We ran r2SCAN on Pd2CuSb (Fm-3m) and found that its cell volume per atom is 15.7 Å³ per atom.

When NaAgSnCl4 (Imma) is calculated with r²SCAN+rVV10, the cell volume per atom is 26.6 Å³ per atom.

We ran r²SCAN+rVV10 on B2 PdIn (+1% (111) biaxial strain) and found that its cell volume per atom is 17.5 Å³ per atom.

We ran rVV10 on Mo3S3Se2Te (P3m1) (uniaxial strain ∥ [1-100]: +0.8%) and found that its cell volume per atom is 20.7 Å³ per atom.

When C6H4Cl2O2S (P21/c) is measured, the volume is 13.02 Å³/atom (100 K, diffraction). We ran r²SCAN+rVV10 on C6H4Cl2O2S (P21/c) and found that its cell volume per atom is 12.5 Å³ per atom.

When Fe3Ni3B2 (P21) is calculated with r2SCAN, the cell volume per atom is 9.6 Å³ per atom.

We ran r2SCAN on V6FeSi (Pm-3) and found that its cell volume per atom is 12.6 Å³ per atom.

We ran LDA on Zn4S2SeTe (P-4m2) and found that its cell volume per atom is 21.8 Å³ per atom.

When RbMg4As3 (P4/mmm) is calculated with SevenNet-0 (machine-learned potential), the cell volume per atom is 26.6 Å³ per atom.

When CoNiB2 (Amm2) (at 8 GPa) is calculated with optB88-vdW, the cell volume per atom is 7.7 Å³ per atom.

We ran HSE06+D3(BJ) on C8H6N2O2Te4 (P-1) (-1% (010) biaxial strain) and found that its cell volume per atom is 13.7 Å³ per atom.

When Ba4CaCu2Fe4F28 (C2) is calculated with r²SCAN+U, the cell volume per atom is 13.9 Å³ per atom.

When VMo3SSe7 (Pm) is calculated with r²SCAN+D3(BJ), the cell volume per atom is 20.0 Å³ per atom.

When Pd5Te3 (C2) is calculated with r²SCAN+rVV10, the cell volume per atom is 20.6 Å³ per atom.

When BaCaS4 (P2/c) is calculated with HSE06, the cell volume per atom is 26.7 Å³ per atom.

When SrMo2O4(PO4)2 (P21/c) is calculated with r2SCAN, the cell volume per atom is 13.6 Å³ per atom.

When BaCaHgP2 (P1) (P1-ordered, unlike-pair fraction 57%) is calculated with PET-MAD-S 1.6+D3(BJ) (machine-learned potential), the cell volume per atom is 26.3 Å³ per atom.

We ran OFR2 on ScZn2 (P6/mmm) (-2% biaxial strain in the (0001) plane) and found that its cell volume per atom is 16.4 Å³ per atom.

We ran r²SCAN+U on Cu2NiMn3(PO4)6 (P1) and found that its cell volume per atom is 11.4 Å³ per atom.

When carbon diselenide (Pnma) is calculated with rVV10, the cell volume per atom is 28.2 Å³ per atom.

We ran r2SCAN on Ta2Zr2In2AlGa (P4mm) (superlattice period 1 + 1) and found that its cell volume per atom is 19.0 Å³ per atom.

We ran LDA on InAl2 (R-3m) and found that its cell volume per atom is 22.2 Å³ per atom.

We ran HSE06 on Zr6MoSn (Pm-3) and found that its cell volume per atom is 21.6 Å³ per atom.

When Cu2HgGeSeS3 (Cm) is calculated with r²SCAN+rVV10, the cell volume per atom is 20.4 Å³ per atom.

When Y6SnAs2S3 (C2/m) is calculated with r2SCAN, the cell volume per atom is 23.9 Å³ per atom.

When Rb5AsSe4Cl2 (Amm2) is calculated with r²SCAN+rVV10, the cell volume per atom is 36.7 Å³ per atom.

We ran r2SCAN on MnTcO3 (R3c) and found that its cell volume per atom is 11.0 Å³ per atom.

We ran rSCAN on GaB2NSb2 (P3m1) and found that its cell volume per atom is 16.3 Å³ per atom.

We ran r2SCAN on CoPt8 (I4/mmm) and found that its cell volume per atom is 14.9 Å³ per atom.

We ran PBEsol on In4GaP2Sb3 (R3m) (+0.8% (0001) biaxial strain) and found that its cell volume per atom is 29.9 Å³ per atom.

We ran r2SCAN on Cu3BiS4 (I-42m) and found that its cell volume per atom is 20.2 Å³ per atom.

We ran r2SCAN on BaSr2Ca9 (P4/mmm) and found that its cell volume per atom is 47.1 Å³ per atom.